Simulation summary

Li$_2$PtGa (F$\bar{4}$3m, #216); GGA-PBEsol; elastic constant C44 67.10 GPa; Poisson's ratio (Hill average) 0.326
LaFe$_3$Si$_2$ (P6/mmm, #191); SevenNet-l3i5 (machine-learned potential); elastic constant C44 60.21 GPa; Poisson's ratio (Hill average) 0.351; longitudinal speed of sound in a polycrystal 5.362 km/s; transverse speed of sound in a polycrystal 2.569 km/s; elastic Debye temperature 351.1 K
wulfenite (PbMoO4) (I41/a); PET-OMAD-S (machine-learned potential); elastic constant C44 23.86 GPa; highest zone-centre vibration of the computed cell 847.8 cm⁻¹; Poisson's ratio (Hill average) 0.342; longitudinal speed of sound in a polycrystal 3.857 km/s; transverse speed of sound in a polycrystal 1.891 km/s; elastic Debye temperature 257.9 K; vs lab value: C44 26.4 GPa (experiment of Gabrielyan 1975), Poisson's ratio 0.35, longitudinal speed of sound 3.75 km/s, transverse speed of sound 1.876 km/s (298 K, Hill average from single-crystal elastic constants, ultrasonic pulse), Debye temperature 190 K (scheelite, from elastic constants)
IrRhAl2 (P4/mmm); MACE-MPA-0 (machine-learned potential); elastic constant C44 125.3 GPa; Poisson's ratio (Hill average) 0.299; longitudinal speed of sound in a polycrystal 5.901 km/s; transverse speed of sound in a polycrystal 3.159 km/s; elastic Debye temperature 440.4 K
NbAs (P$\bar{6}$m2, #187); PET-OMAD-S (machine-learned potential); elastic constant C44 150.0 GPa; Poisson's ratio (Hill average) 0.260; longitudinal speed of sound in a polycrystal 5.736 km/s; transverse speed of sound in a polycrystal 3.268 km/s; elastic Debye temperature 419.7 K; vs lab value: NbAs (Weyl semimetal phase, I41md): Debye temperature 450 K (single crystal, calorimetric, thermal relaxation calorimetry)
Ta (Im-3m), at 4 GPa; GGA-PBEsol; elastic constant C44 78.84 GPa; Poisson's ratio (Hill average) 0.354; longitudinal speed of sound in a polycrystal 4.300 km/s; transverse speed of sound in a polycrystal 2.044 km/s; elastic Debye temperature 264.4 K; vs lab value: Ta (Im-3m) at ambient pressure: Poisson's ratio 0.35 (annealed), longitudinal speed of sound 4162 m/s (isotropic, derived from tabulated elastic moduli), transverse speed of sound 2.031 km/s (298 K, quasi-isotropic), Debye temperature 230 K (calorimetric, low temperature); Ta (bcc, Im-3m) at ambient pressure: C44 82 GPa
Ta$_2$WCu (P4/mmm, #123); MACE-MPA-0 (machine-learned potential); elastic constant C44 78.33 GPa; Poisson's ratio (Hill average) 0.340; longitudinal speed of sound in a polycrystal 4.526 km/s; transverse speed of sound in a polycrystal 2.228 km/s; elastic Debye temperature 294.4 K
α-Cr, at 2 GPa; GGA-PBEsol; elastic constant C44 104.4 GPa; Poisson's ratio (Hill average) 0.303; longitudinal speed of sound in a polycrystal 7.755 km/s; transverse speed of sound in a polycrystal 4.120 km/s; elastic Debye temperature 615.5 K; vs lab value: Cr (Im-3m) at ambient pressure: Poisson's ratio 0.21 (293 K), longitudinal speed of sound 6608 m/s (293 K), transverse speed of sound 4.01 km/s, Debye temperature 630 K (calorimetric, low-temperature limit); Cr (bcc, Im-3m) at ambient pressure: C44 100 GPa (single crystal, 300 K, adiabatic)
Cd3STe2 (I-4m2); PET-OMAD-S (machine-learned potential); elastic constant C44 19.16 GPa; Poisson's ratio (Hill average) 0.358; longitudinal speed of sound in a polycrystal 3.354 km/s; transverse speed of sound in a polycrystal 1.575 km/s; elastic Debye temperature 168.4 K
Al$_2$PSb (R3m, #160); PET-OMAD-S (machine-learned potential); elastic constant C44 28.74 GPa; Poisson's ratio (Hill average) 0.294; Vickers hardness (empirical estimate) 4.586 GPa; longitudinal speed of sound in a polycrystal 5.448 km/s; transverse speed of sound in a polycrystal 2.943 km/s; elastic Debye temperature 336.9 K
β-LiAl (Fd$\bar{3}$m, #227); GGA-PBEsol; elastic constant C44 57.34 GPa; Poisson's ratio (Hill average) 0.214; longitudinal speed of sound in a polycrystal 7.371 km/s; transverse speed of sound in a polycrystal 4.447 km/s; elastic Debye temperature 583.6 K
InP, at 2 GPa; GGA-PBEsol; elastic constant C44 43.68 GPa; Poisson's ratio (Hill average) 0.315; longitudinal speed of sound in a polycrystal 4.917 km/s; transverse speed of sound in a polycrystal 2.556 km/s; elastic Debye temperature 292.7 K; vs lab value: InP (F-43m) at ambient pressure: Poisson's ratio 0.36, longitudinal speed of sound 5.13 km/s, transverse speed of sound 3.08 km/s, Debye temperature 321 K; InP (cubic ZnS structure, F-43m) at ambient pressure: C44 46 GPa